Calculated properties

ThGeO4 (P-43m) by r2SCAN -> density 6.58 g/cm³, energy above competing phases 314 meV/atom, cohesive energy 6.23 eV/atom; vs experiment: ThGeO4 (scheelite (α), I41/a): density 7.98 g/cm³ (directly measured density)
NaMn4O8 (C2/m) by r2SCAN+U -> density 3.76 g/cm³
orthorhombic TaP (tantalum monophosphide) (Fdd2) by PET-OMAD-S (machine-learned potential) -> bulk modulus 202 GPa; vs experiment: TaP (I41md): bulk modulus 225 GPa (synchrotron XRD in a diamond anvil cell)
monoclinic RaThTi2O6 (P21) by r2SCAN+U -> calculated least direct gap 1.26 eV
rhombohedral Y2Fe3Ni (R-3m) by r2SCAN -> net moment 1.05 μB/atom
orthorhombic SrNi5As3 (Cmcm) by r2SCAN -> calculated band gap 0.00 eV; vs experiment: band gap 0 eV (a metal, no gap)
orthorhombic Pb2SeBr2 (Pnma) by HSE06 -> calculated least direct gap 2.29 eV
orthorhombic LiMnO4 (lithium permanganate) (Cmcm) by r2SCAN -> density 2.93 g/cm³, cohesive energy 4.20 eV/atom
rhombohedral La2Cd14Zn3 (R-3m) by r2SCAN -> net moment 0.00 μB/atom
barium in Al16Ga20N36 by VASP (HSE06 on PBE+U geometries) -> level above the valence edge 1.543 eV, log10 of the hole capture coefficient -12.0 cm³/s, DLTS peak temperature 789 K, radiative electron capture coefficient 0.124 10⁻¹³ cm³/s
trigonal MgZn5S4Te2 (P3m1), +4.5% biaxial strain in the (0001) plane, other dimensions held by HSE06@PBE -> calculated band gap 1.11 eV
orthorhombic RbAlTiO4 (Pmm2) by r2SCAN -> energy of formation -3.03 eV/atom
orthorhombic Mn2CoH7 (Imm2) by r2SCAN -> density 3.76 g/cm³, energy above competing phases 34 meV/atom, cohesive energy 2.79 eV/atom
tetragonal LiBa2CuTe4 (P-4m2) by r2SCAN, for the best-conducting or the mean polarisation -> energy of the lowest plasmon for the best-conducting or the mean polarisation 1.88 eV
cubic KOsO3 (Fd-3m) by r2SCAN+rVV10 -> density 6.69 g/cm³, cohesive energy 5.06 eV/atom
monoclinic Fe2AsS3 (Pm) by r2SCAN -> density 5.50 g/cm³, cohesive energy 3.92 eV/atom, states at Fermi level 0.073 per eV per atom
rock-salt PbSe (Fm-3m), +0.75% biaxial strain in the (001) plane by PBEsol -> density 8.246 g/cm³, mean distance to the nearest neighbour 3.048 Å, shortest distance from Pb to its first shell of neighbours 3.048 Å, longest distance from Pb to its first shell of neighbours 3.075 Å, strain normal to the (001) plane -0.124 %; vs experiment: unstrained PbSe (clausthalite, Fm-3m): density 8.269 g/cm³ (X-ray)
monoclinic Rb3Mn2F9 (C2) by r2SCAN+U -> calculated least direct gap 1.46 eV
tetragonal Rb2UO4 (rubidium monouranate) (I4/mmm) by r2SCAN+rVV10 -> volume 18.6 Å³/atom
tetragonal RbLiMgO2 (I-4m2), interstitial hydrogen atom (H_{i}) by the study of a defect in DD-RSH-CAM (on r2SCAN's structures) -> interstitial hydrogen's donor level below the conduction-band bottom, by DD-RSH-CAM 1.56 eV, defect's acceptor level by DD-RSH-CAM, above the valence-band top 5.64 eV, defect's deepest level by DD-RSH-CAM, from the nearer band edge 1.56 eV
tetragonal lead(II) titanate (P4mm), -2.4% biaxial strain in the (001) plane, other dimensions held by HSE06 -> calculated smallest direct gap 3.776 eV
monoclinic NaNb3O8 (sodium triniobate) (Cm) by r2SCAN, for one domain at 0 K -> size of the longitudinal piezoelectric coefficient d along c 36.0 pC/N
Rb3OBr (Pm-3m) by DD-r2SCANH with spin-orbit coupling -> excess of the least direct gap over the band gap by DD-r2SCANH 0.00 eV
SrZn2Sb2 (P-3m1) by PBEsol (remark: without LO-TO splitting) -> top optical phonon 173 cm-1